Within r²SCAN, ordered BaCu3Ga0.5Al0.5 (R-3m, No. 166) is found to have a volume-normalised absorption cross-section of a small spherical particle in water over 400–700 nm of 27 μm²/μm³ and a volume-normalised absorption cross-section of a small spherical particle in water over 700–1350 nm of 4.4 μm²/μm³.
Within r2SCAN+U+rVV10 shifted to the HSE06 gap, WAgCl6 (P-1, No. 2) is found to have a long-wavelength index of refraction of 2.47, a high-frequency relative permittivity of 6.10, a RI at 589 nm of 2.50, a birefringence in the long-wavelength limit of 0.155, an optical birefringence at 589 nm of 0.359 and an absorption threshold for vertical transitions at α = 1 μm⁻¹ of 1.07 eV.
Al3Ni12Co (P4/mmm, No. 123) was studied in r²SCAN, where its cell volume per atom equals 10.9 A^3/atom.
Within PBEsol, AgMg5 (R32, No. 155) is found to have a DOS near EF (about ±0.2 eV) of 0.295 states/eV per atom, a Drude plasma energy ħω_p averaged over directions of 6.257 eV, an in-plane Drude plasma frequency of 5.931 eV, a Drude plasma frequency for light polarized along c of 6.863 eV, a ρ × λ (directional average) of 13.67 10⁻¹⁶ Ω m² and a ρλ figure of merit for basal-plane transport of 14.99 10⁻¹⁶ Ω m².
Within r²SCAN, TiCa2Na4P4 (Cc, No. 9) is found to have a principal component of the electric field gradient at the titanium site of 1.02 ×10²¹ V/m², a η of the EFG at Ti of 0.83, a magnitude of CQ(Ti) of 6.10 MHz and a Ti NQR frequency ν_NQR (highest line) of 1.21 MHz.
Within r2SCAN+rVV10, Ag2Se (P4/nmm) is found to have a formation enthalpy of -0.07 eV per atom. Experimentally, Ag2Se (P212121) has a formation enthalpy of -43 kJ/mol, or -0.15 eV/atom (298 K, thermochemical tables).
Within r²SCAN, Ru7Ti4Sb6 (Im-3m, No. 229) is found to have a density of states at the Fermi level with spin-orbit coupling of 0.63 per eV per atom.
Within r²SCAN, Cu3Au-type Pd3Mn is found to have a shear modulus G of 56.4 GPa, an elastic modulus of 152 GPa, a Poisson coefficient of 0.34, a ρ of 10.5 g/cm^3, a bulk modulus −V(∂P/∂V) of 162 GPa and a universal elastic anisotropy index of 1.3.
Within r²SCAN, KH2C10O8S4 (P-1, No. 2) is found to have a luminous transmittance of a 10 nm thick film of 78 %, a hyperbolic window width of 0.54 eV and an absorptive part ε2 of the interband dielectric function averaged from 800 to 2500 nm of 0.03.
A (10-10) slab of Ga3Co2Ti3 (P-62m, No. 189) (5.7 Å thick film) was studied in r2SCAN+rVV10, where its surface energy per unit area equals 2.68 J/m^2.
PdRh2Y2 (P4/mbm, No. 127) was studied in r²SCAN, where its Y 4d contribution to N(EF) in states per eV per Y atom equals 0.22, its Rh 4d contribution to N(EF) in states per eV per Rh atom equals 0.37 and its Pd 4d contribution to N(EF) in states per eV per Pd atom equals 0.25.
Pd2Pt5Al (Pbam) was studied in r²SCAN, where its principal component of the electric field gradient at the palladium site equals 1.37 ×10²¹ V/m², its magnitude of CQ(Pd) equals 21.9 MHz, its Pd NQR frequency ν_NQR (highest line) equals 6.20 MHz, its principal component of the electric field gradient at the aluminum site equals -0.74 ×10²¹ V/m² and its η of the EFG at Al equals 0.16.
monolayer MoO3 stacked on monolayer Bi2Te3 was studied in r2SCAN+rVV10 (remark: unreliable, as it has next to no gap), where its interlayer binding energy per unit area equals 11.38 meV/Å^2.
ordered Sb2Te1.5Se1.5 (Cm, No. 8) was studied in r2SCAN+rVV10, where its elastic tensor component C46 equals 7.5 GPa.
Within B3PW91, B4PAsSb2 (Pmm2, No. 25) (under an applied pressure of 6 GPa) is found to have a calculated direct band gap of 1.364 eV.
Within r2SCAN+rVV10, fcc Al(110)/cubic Ba2MgWO6(110), lattice match 3 (remark: this method failed a lab check: work of separation) is found to have an interfacial work of separation of 1.68 J/m^2.
Within time-dependent r2SCAN, Re2MoB6 (P6_3/mmc, No. 194) is found to have a main peak position of the TDDFT energy-loss function of 26.8 eV.
Mn3Al2Zr (P4/mmm, No. 123) was studied in rMS-RPBEl, where its formation enthalpy equals -0.18 eV per atom.
Ni3Zr (R-3m, No. 166) was studied in r²SCAN, where its electronic density of states at the Fermi level N(EF) equals 0.29 per eV per atom.
Within r²SCAN, Na12Cs2S7 (P-3, No. 147) is found to have a mean Bader basin volume V_Bader of Cs of 37.9 Å^3, a mean Bader basin volume V_Bader of Na of 10.2 Å^3 and a mean Bader basin volume V_Bader of S of 43.5 Å^3.
Within r²SCAN, Ca8Rh2Au3 (Cmmm) is found to have a mean Bader basin volume V_Bader of Ca of 16.2 Å^3, a mean Bader basin volume V_Bader of Rh of 47.9 Å^3 and a mean Bader basin volume V_Bader of Au of 40.6 Å^3.
Within HSE06 + SOC, holes in GaTe (R-3m) is found to have a peak relaxation-time-normalized power factor at 300 K of 2.8 ×10¹⁰ W/(m K² s), a peak relaxation-time-normalized power factor at 600 K of 7.9 ×10¹⁰ W/(m K² s) and a peak relaxation-time-normalized power factor at 900 K of 14 ×10¹⁰ W/(m K² s).
Within r²SCAN, VCaOS2 (C2/m, No. 12) is found to have a mean phonon frequency ⟨ω⟩ for Ca atoms of 188 cm^-1, a mean phonon frequency ⟨ω⟩ for V atoms of 193 cm^-1, a mean phonon frequency ⟨ω⟩ for O atoms of 408 cm^-1 and a mean phonon frequency ⟨ω⟩ for S atoms of 232 cm^-1.
A (11-20) slab of Al3PdNiCoZr3 (P-6, No. 174) (terminated by Al over Zr) was studied in r²SCAN, where its work function φ equals 3.77 eV.
B19 TiAu (Pmma) (+1.5% biaxial strain in the (001) plane) was studied in AM05, where its magnetization M equals 0.21 μ_B/atom.
PMCA copper zinc tin sulfide (absolute temperature 300 K) was studied in r²SCAN, where its median phonon mean free path for heat conduction equals 170 nm, its median phonon group velocity (heat-carrying modes) equals 2.6 km s⁻¹ and its median lifetime of heat-carrying phonons equals 69 ps.
Ca2Sb2S5 (P21/c) was studied in r2SCAN and r2SCAN+rVV10, where its static dielectric constant equals 15.1.
Mn4Co3Fe2 (C2/m, No. 12) was studied in SevenNet-0 (machine-learned potential), where its incompressibility equals 207 GPa.
Within r2SCAN+rVV10, GdBi3O4Br4 (P4mm) is found to have an AFM ordering temperature (TN) of 1.7 K, a mean-field estimate of the ordering temperature of 4.5 K, a Curie–Weiss temperature of -5.7 K, a bandwidth of the spin-wave dispersion of 0.33 meV and a maximum magnon velocity v_max of 0.14 km s⁻¹.
The La_{i} defect in KLaS2 (potassium lanthanum sulfide) (R-3m, No. 166) was studied in HSE06, where its ε(+1/+2) − Ev equals 2.88 eV and its Ec − ε(+1/+2) equals 0.61 eV.
Within GFN1-xTB (tight binding), ordered Sn0.5Ge1.5C3 (I-4m2, No. 119) is found to have a Debye temperature derived from elastic moduli of 645.0 K.
AuPd2RhMg4 (R-3m, No. 166) (+2% [0001] uniaxial strain) was studied in PET-MAD-S 1.6 (machine-learned potential), where its wavenumber of the lowest-lying optical phonon at the Brillouin zone centre (negative if imaginary) equals 74.72 cm^-1.